DFT results

[r²SCAN shifted to the HSE06 gap] ZnCe2BaS5 [I4/mcm]: theoretical absorption onset relative to the band gap = 0.08 eV, direct optical absorption onset E_onset at 10 μm⁻¹ = 4.04 eV, direct contribution to the absorption coefficient at 589 nm = 0.00 per μm, ideal solar cell efficiency η (thickness L = 0.5 μm, direct absorption) = 14.9 %
[r2SCAN] RuInCu2O6 [P-1]: magnetic polarization J = 0.10 T
[r²SCAN with HSE06 band edges] Nb2Sr4O9 [P6_3/m], Ti_Nb defect (remark: further charges may be stable): zero-phonon line for electron capture in charge state 0 = 4.06 eV, reorganization energy for electron capture by the q = 0 defect = 1.44 eV, average phonon energy ⟨ħω⟩ for electron trapping at a defect of charge 0 = 52 meV, lower limit of the Huang-Rhys parameter for electron capture at q = 0 = 27.8, classical NMP barrier (e⁻ capture, initial charge state 0) = 1.19 eV, peak emission energy E_em for electron capture at charge 0 (if radiative) = 2.62 eV
[optB88-vdW] Sn2VNb3 [Amm2], at the lattice parameters of HfNb3Sn2: theoretical band gap E_g = 0.00 eV
[r2SCAN] AlCuCoHf [F-43m]: absolute local spin moment on Co including SOC = 1.38 Bohr magnetons
[r²SCAN+rVV10 with HSE06 band edges] NiSi(001)/rhombohedral Ga2O3(01-12) contact (remark: this method failed a lab check: a barrier's change between two metals on one substrate): n-type barrier height = 0.90 eV, p-type barrier height = 3.74 eV
[r2SCAN] Ga2CuLiS4 [I-4]: atomic volume = 19.2 Å^3/atom
[r²SCAN with HSE06's shift] Al2O3-B2O3-SiO2 glass (molar ratio 48.7:19.3:31.9) (remark: a learned potential made the glass): theoretical Tauc band gap = 6.417 eV, n at 633 nm = 1.580
[r2SCAN] thortveitite (Sc2Si2O7), under an applied pressure of 3 GPa: wavenumber of the lowest-lying optical phonon at the Brillouin zone centre (negative if imaginary) = 140.3 cm⁻¹, isotropic average of the lattice thermal conductivity tensor at room temperature = 10.86 W/(m K), isotopically pure lattice thermal conductivity κ_pure at room temperature, averaged over x, y and z = 10.88 W/(m K); vs measured: Sc2Si2O7 (C2/m) at ambient pressure: thermal conductivity 9.3 W/(m K) (polycrystal, 295 K, steady-state thermoreflectance)
[r2SCAN] Pt2Ag5 [C2/m]: small-sphere absorption in water over the 400–700 nm range = 21 μm²/μm³, small-sphere absorption in water over the 700–1350 nm range = 4.9 μm²/μm³
[r2SCAN] Sn2Mg3Ba [C2/m], T = 300 K: heat-carrier mean free path (median) = 31 nm, median group velocity of heat-carrying phonons = 2.1 km s⁻¹, τ_median of heat-conducting phonons = 13 ps
[mBJ] InScY2O6 [R-3]: electron effective mass = 1.52 m0